## Zn5BeSe4Br4 in P222, No. 16
HSE06 results
E_form: -0.97 eV per atom

## langasite-type SNGS
r²SCAN shifted to the HSE06 gap results
long-wavelength limit of the optical refractive index n∞: 1.79
ε∞: 3.20
RI at 589 nm: 1.81
Δn (long-wavelength limit): 0.046
refractive-index anisotropy at 589 nm: 0.052
reciprocal dispersive power: 43

## Ca3SiO5 in P63mc
r2SCAN results
atomic volume: 13.6 Å^3/atom
observed: Ca3SiO5 (Cm): volume = 13.36 Å³/atom (diffraction)

## Pt2RhSi in C2/m
r2SCAN results
interband ε2 at 0.5 eV: 44
interband ε2 at 0.75 eV: 44
interband ε2 at 1 eV: 41
interband ε2 at 1.25 eV: 38
interband ε2 at 1.5 eV: 35
interband ε2 at 2 eV: 28

## Ba3SbO in Pm-3m
r²SCAN+rVV10 results
real dielectric function ε1(633 nm): 3.7
ε2 at 633 nm: 1.3

## ordered Ti0.5Zr0.5N in P-6m2, No. 187
PBEsol results
N(E) within ~0.2 eV of EF: 0.274 states/eV per atom
mean Fermi speed: 4.290 10⁵ m/s

## hexagonal InN (11-20) on cubic AlSb (110)
r²SCAN+rVV10 results
work of separation W_sep: 1.67 J/m²
minimum interfacial distance: 1.78 Å
interface dipole potential step ΔV: -0.18 eV

## BaHfSi3O9 in P-6c2, No. 188, 600 K
r2SCAN results
50% thermal conductivity accumulation frequency: 49 cm^-1
90% thermal conductivity accumulation frequency: 350 cm^-1

## CsCo2S2 in I4/mmm, No. 139
r2SCAN results
unscreened Drude plasma frequency ħω_p: 1.92 eV
smallest principal Drude plasma energy ħω_p: 0.26 eV
lowest bulk plasmon energy: 12.97 eV
interband absorption onset energy: 0.62 eV
total solar absorptance of an opaque surface: 74 %
fraction of daylight transmitted by a 10-nm-thick film: 54 %

## Sc2Al3BN6 in R3, No. 146, constrained to the Ga2Al3BN6 lattice
HSE06+BSE results
lowest direct exciton binding energy: 0.512 eV
E_opt (first bright exciton): 4.303 eV
n_BSE(589 nm): 2.493

## Sr2MgSb2 in Cmc2_1, No. 36, -0.8% uniaxial deformation along [001]
PBEsol results
remark: without LO-TO splitting
highest phonon wavenumber at q = 0 (without LO–TO splitting): 253 cm^-1

## LiNpBr4 in Imma
r²SCAN+rVV10 shifted to the HSE06 gap results
direct absorption onset at α = 1 μm⁻¹: 4.03 eV
calculated offset of the absorption onset above the band gap: 0.53 eV
direct absorption onset at α = 10 μm⁻¹: 4.30 eV
direct absorption coefficient at 589 nm: 0.00 per μm
maximum theoretical PV efficiency for a 0.5-micrometer-thick absorber (direct absorption only): 0.5 %

## Mg4CuGa in C2/c, No. 15
r2SCAN results
electric field gradient (EFG) Vzz at copper nuclei: -3.67 ×10²¹ V/m²
EFG asymmetry (Cu): 0.64
modulus of the copper nuclear quadrupole coupling e²Qq/h: 19.5 MHz
highest Cu NQR frequency: 10.4 MHz
electric field gradient (EFG) Vzz at gallium nuclei: 3.54 ×10²¹ V/m²
EFG asymmetry (Ga): 0.15

## kotulskite (palladium monotelluride) in P6_3/mmc, No. 194, sheared by +2.25% between the [0001] and [1-100] axes
PET-MAD-S 1.6 (machine-learned potential) results
strain energy: 0.443 meV/atom
shear stress σs: 0.255 GPa

## laitakarite (Bi4Se3) in R-3m, No. 166
GFN1-xTB (tight binding) results
atomic volume: 27.5 Å^3/atom
observed: volume = 30.08 Å³/atom (diffraction)

## stannite-type Cu2HgSiTe4, (110) biaxial strain, ε = +3%
r2SCAN results
lowest q = 0 optical phonon frequency ν_opt (minus sign if imaginary): 34.06 cm^-1